With r2SCAN+U, we obtain for CoMnF4 (P2/m) a mass density of 4.26 g/cm3 and an energy above the convex hull of competing phases of 46 meV per atom.
With DFT (r2SCAN), we obtain for AcAl2 (P63/mmc, hexagonal) a mass density of 6.35 g/cm3, an energy above the convex hull of competing phases of 90 meV per atom, a cohesive energy of the solid of 3.95 eV per atom and a N(E_F) of 0.68 per eV per atom.
With DFT (PBEsol), we obtain for MgIr2Al (Fm-3m, cubic) an electrical resistivity due to phonon scattering at 300 K along the least resistive direction of 2.23 micro-ohm cm, an electrical resistivity anisotropy ratio (max/min) of 1.00, a phonon-limited electrical resistivity at 77 K from the Ziman formula of 0.36 micro-ohm cm, a phonon-limited TCR at 300 K of 0.369 % per K, an electron momentum relaxation time at 300 K (Drude model) of 42.5 fs and a PBEsol plasma energy of 7.18 eV.
Calculations on GaBAsSb (R3m, rhombohedral) ((0001) plane strained biaxially by +2.4%, remaining dimensions unchanged) with HSE06@PBE yield a calculated minimum vertical band gap of 1.160 eV.
Calculations on Ca2CeYO5 (Cmcm) with r2SCAN+U yield a mass density of 4.93 g/cm3 and an energy above the convex hull of competing phases of 35 meV per atom.
With DFT (r2SCAN), we obtain for PdIn3 (Cmcm, orthorhombic) a mass density of 8.18 g/cm3, an energy above the convex hull of competing phases of 50 meV per atom, a cohesive energy of the solid of 3.16 eV per atom and a N(E_F) of 0.38 per eV per atom.
With PBEsol, Reuss's bound at 300 K, we obtain for PrPd2Hg4Tl3 (I4/mmm, tetragonal) a Reuss-averaged bulk modulus at 300 K (PBEsol) of 62.1 GPa.
With DFT (r2SCAN), we obtain for BaH2 (P4/nmm) a magnetic moment per atom of 0.00 Bohr magnetons per atom.
With DFT (PBE), we obtain for the (0 1 1) surface of Sr2Pd2Al (Immm, orthorhombic) a work function of 2.65 eV.
As measured, unstrained SiC (6-layer polytype, P63mc) has a volume of 10.36 Å³/atom (diffraction). With PET-OMat-S (machine-learned potential), we obtain for 6H-silicon carbide (+3% [0001] uniaxial strain) a volume per atom of 10.8 Å³ per atom.
Experiment gives Ag2F (P-3m1) a volume of 14.56 Å³/atom (diffraction). With RPBE, we obtain for silver subfluoride (Ag2F) (P-3m1) a volume per atom of 16.6 Å³ per atom.
With DFT (PBEsol), we obtain for layered LiCoO2 (R-3m) (at 5 GPa) a volumetric change of -2.970 %.